DFT results

formula, symmetry, system, observed, theory, remark, result
KNa3F4, Pm-3m, -, -, PET-MAD-S 1.6 (machine-learned potential), -, ΔH_mix relative to NaF (Fm-3m) and KF (Fm-3m) 87.95 meV per atom
Ni3AgGe, P-3, -, -, r²SCAN+rVV10, -, ρ_calc 9.70 g/cm3; decomposition energy ΔE_d (compound minus competing phases) 38 meV per atom; E_coh 4.57 eV per atom; total DOS at the Fermi energy 0.51 per eV per atom
Mo4Ni3Al5B4, Pmmm, -, -, r²SCAN, -, shear modulus 122.9 GPa; tensile modulus 310 GPa
ZrTiAs2, P63mc, -, -, r²SCAN, -, ΔE_f -1.19 eV per atom
pyrite-type PdAs2, -, -, -, rSCAN, -, density of electronic states g(E) within roughly 0.4 eV on either side of the Fermi level 0.214 states/eV per atom
NaLi3Cl4, Pm-3m, -, -, PBE+D3(BJ), -, ΔH_mix relative to NaCl (Fm-3m) and LiCl (Fm-3m) 36.76 meV per atom
delafossite CuGaO2, -, at 2.5 gigapascals, -, GGA-PBEsol, -, volumetric change -1.496 %
MnFeTeO6, Pc, -, -, r²SCAN+U, -, magnetization M 0.11 Bohr magnetons per atom
Ti2O3F, C2/m, -, -, r²SCAN+rVV10, -, magnetization M 0.00 Bohr magnetons per atom
Sr2Ni5Ge3, R-3m, -, -, "a sum over the Fermi surface (r²SCAN on LDA's structure, without spin-orbit coupling)", -, "average unscreened plasma frequency 4.98 eV; maximum plasma frequency over all directions 6.09 eV; RMS Fermi velocity v_F,rms 5.72 10⁵ m/s; ρ_0λ 12.3 10⁻¹⁶ Ω m²; ρλ figure of merit along the optimum axis 8.3 10⁻¹⁶ Ω m²; transport spin polarization (negative if minority spins dominate) 0.0 %"
ScInN2, C2/m, -, -, GGA-PBEsol, -, theoretical band-gap energy 1.44 eV
GeSb2Se2Te2, R3m, -, -, WC, doubtful: it includes the strain energy of another functional's geometry, ΔE_f -0.19 eV per atom
Sc3AuBe3Si2, P-62m, -, -, GGA-PBEsol, -, resistivity of a square wire of width 8 nm at 300 K 24.5 uOhm cm
GeSn2N4, I-42d, at 8 gigapascals, -, revPBE, -, theoretical E_g^dir 1.020 eV
Ru2GeTa, P4/mmm, -, -, GGA-PBEsol, -, magnetization M 0.00 Bohr magnetons per atom
SbCH3Cl2, P21/m, -, -, r²SCAN+D4, -, ρ_calc 2.73 g/cm3
Cs34Sr7S24, P1, -, -, "HSE06, on r²SCAN's cells", -, HSE06 hydrostatic gap deformation potential ∂E_g/∂ln V -2.04 eV; dE_g/dP (HSE06) 123 meV per GPa
Na3WN3, Pc, -, -, r²SCAN, -, ρ_calc 4.51 g/cm3; decomposition energy ΔE_d (compound minus competing phases) 18 meV per atom; E_coh 4.24 eV per atom
ScOF, Cmcm, -, -, r²SCAN+D4, -, ρ_calc 3.12 g/cm3; decomposition energy ΔE_d (compound minus competing phases) 118 meV per atom
B2 CoAl, -, +1.5% equibiaxial strain in (111), -, GGA-PBEsol, -, volume per atom 11.5 Å³ per atom
Rh2Sb, Fm-3m, -, Rh2Sb (Pnma): volume = 15.89 Å³/atom (diffraction), r²SCAN+rVV10, -, volume per atom 17.8 Å³ per atom
Mg2MnH7, Imm2, -, -, r²SCAN, -, ρ_calc 2.55 g/cm3; decomposition energy ΔE_d (compound minus competing phases) 38 meV per atom; E_coh 2.48 eV per atom
Mn2Fe2O5, C2/m, transition: Curie, -, PBE force theorem, -, Curie–Weiss temperature from the magnetic force theorem -1886 K
CsBaScTe3, Cmcm, -, -, GGA-PBE, -, volume per atom 49.0 Å³ per atom